First-principles data

When hexagonal SnTiHf (space group No. 194) is calculated with r²SCAN, the volume per atom is 20.1 Å³ per atom. We ran PET-OMat-S (machine-learned potential) on hexagonal Ir₃LaSi₂ (space group No. 191) and found that its formation energy is -0.94 eV per atom. When an orthorhombic Ge₂N₂O(010) slab (space group No. 36) (8.7 Å slab) is calculated with HSE06@PBE, the computed energy band gap is 3.07 eV. When vacancy-ordered double perovskite rubidium hexachlorotitanate(IV) (space group No. 225) is calculated with PBEsol, the volume per atom is 26.7 Å³ per atom. As measured, it has a volume of 27.13 Å³/atom (diffraction). We ran PBE+D3(BJ) on monoclinic HfSSe (space group No. 10) (+1% uniaxial strain parallel to [001]) and found that its energy relative to the unstrained structure is 0.835 meV/atom and its uniaxial stress (tension positive) is 1.228 GPa. We ran PBE on spinel MnCr2S4 (space group Fd-3m) and found that its maximum atomic magnetic moment μ_max is 3.86 Bohr magnetons, its net magnetization is 0.09 T and its lowest energy among non-FM spin configurations, referenced to FM is -38 meV per magnetic atom. When it is measured, the ordered moment is 4.7 μB (for Mn, at 4.2 K, by neutron diffraction) and the net moment is 0.176 μB/atom (roughly, in a non-collinear structure of the Yafet–Kittel type, at 1.8 K, by SQUID magnetometry, on a single crystal). When trigonal TiSiC₂ (space group No. 156) is calculated with r²SCAN, the computed smallest direct gap is 1.244 eV. We ran r²SCAN on trigonal AlB₂N₂P (space group No. 156) and found that its volume per atom is 9.6 Å³ per atom. We ran PBE on hexagonal InSi₂N (space group No. 194) (remark: doubtful) and found that its density of states within about 0.2 eV of the Fermi energy is 0.270 states/eV per atom. When rhombohedral ZrHfO₂Se₂ (space group No. 146) is calculated with an independent-particle absorption spectrum (r²SCAN, shifted to HSE06's gap), the optical birefringence at 589 nm is 0.000 and the computed absorption onset offset E_onset − Eg is 0.48 eV. We ran r²SCAN on the (100) surface of BaNiSi (space group Pnma) (no spin) and found that its electron work function is 2.74 eV. We ran r²SCAN on ScPdZn (space group Cmcm) and found that its crystal density is 7.03 g/cm³, its formation energy ΔEcp relative to the most competing phases is -42 meV/atom, its cohesive energy is 3.94 eV per atom and its density of states at the Fermi energy is 0.53 per eV per atom. We ran DD-r²SCANH with spin-orbit coupling on orthorhombic Sr₂GeP₄ (space group No. 43) and found that its computed energy band gap is 0.29 eV. When NaNCO (space group R3m) is calculated with PBE, the computed smallest direct gap is 4.618 eV. We ran r²SCAN on tetragonal sodium monosulfide (space group No. 129) and found that its net magnetization is 0.00 Bohr magnetons per atom. We ran VASP (PBEsol with hybrid band edges) on CuBr doped to 10^20.5 cm⁻³ with lithium and grown at 100 °C with the anion chemical potential a fraction 1 of the way from the anion-poor to the anion-rich limit (remark: a lower limit) and found that its decimal logarithm of the solubility in atoms per cubic centimetre is 21.50. When YZnSi (space group P-6m2) (wavelength: 510, thickness: 10) is calculated with r²SCAN+rVV10, for the best-conducting or the mean polarisation, the lowest plasmon excitation energy (polarization-averaged or polarized along the best-conducting direction) is 15.01 eV and the photon energy at which the interband ε2 reaches 1 for the best-conducting or the mean polarization is 0.85 eV. We ran PBE+D3 on monoclinic indium(II) selenide (space group No. 12) (remark: doubtful: it relaxed to a cell whose proportions differ from the given one's by over 8%; without LO-TO splitting) and found that its top zone-centre optical mode is 216 cm⁻¹. When InSe (γ (3R), R3m) is measured, the highest zone-centre phonon is 225 cm⁻¹ (single crystal, A1 nonpolar mode, Raman scattering). When tetragonal GaInLi₂Te₄ (space group No. 82) is calculated with HSE06, the computed energy band gap is 2.47 eV. When tetragonal TaSr₂O₃N (space group No. 107) is calculated with r²SCANh, the computed Eg^dir is 2.83 eV, the computed Eg (with SOC) is 2.57 eV, the crystal density is 6.75 g/cm³ and the formation energy ΔEcp relative to the most competing phases is 67 meV/atom. We ran r²SCAN+rVV10 on cubic CrScN₂ (space group No. 227) and found that its net magnetization is 0.00 Bohr magnetons per atom. We ran PET-OMAD-S (machine-learned potential) on CaAlSiH (space group P3m1) (-3% biaxial strain in the (0001) plane) and found that its volume per atom is 16.2 Å³ per atom. We ran VASP (PBEsol with hybrid band edges) on GaP doped to 10^17.2 cm⁻³ with zinc and grown at 800 °C with the anion chemical potential a fraction 0.35 of the way from the anion-poor to the anion-rich limit and found that its log10 of the p-type carrier density in 1/cm³ is 17.16, its log10 of the compensating charge concentration in cm⁻³ is 12.5, its decimal logarithm of the solubility in atoms per cubic centimetre is 19.21 and its solute supersaturation Δμ is -0.748 eV. When hexagonal cobalt monotelluride (space group No. 194) is calculated with PBEsol with the coupling to phonons, the linear specific heat coefficient is 4.73 mJ/(mol K²). We ran r²SCAN on B2 RhMn and found that its shear modulus G is 64 GPa and its Young's modulus is 172 GPa. When tetragonal Sc₂PtN₂ (space group No. 139) is calculated with r²SCAN, the formation energy is -1.71 eV per atom. We ran PBEsol on trigonal AlScYN₃ (space group No. 156) (remark: without LO-TO splitting) and found that its top zone-centre optical mode is 660 cm⁻¹. We ran PBEsol on orthorhombic CoMgAs (space group No. 62) and found that its computed energy band gap is 0.00 eV. When an orthorhombic nickel monogermanide(010) slab (5.1 Å slab) is calculated with PBEsol, the electron work function is 4.56 eV. We ran PBEsol on rhombohedral Sn₂Li₅ (space group No. 166) and found that its phonon-limited in-plane resistivity ρab at 300 K is 16.02 μΩ-cm, its phonon-induced electrical resistivity in the c direction at 300 K is 17.04 μΩ-cm, its electron-phonon mass enhancement parameter λ is 0.266 and its conduction-electron mean free path at 300 K is 14.95 nm. When orthorhombic PtBaSb₂ (space group No. 63) is calculated with r²SCAN+rVV10, the energy width of the hyperbolic regime is 0.09 eV, the CIELAB chroma is 2, the lightness in CIE L*a*b* colour space is 73, the a* value is 0.00, the color coordinate b* is 2 and the minimum ħω_p over polarizations is 2.29 eV. We ran r²SCAN+U on rhombohedral V₂AgLiCl₆ (space group No. 146) and found that its crystal density is 3.37 g/cm³.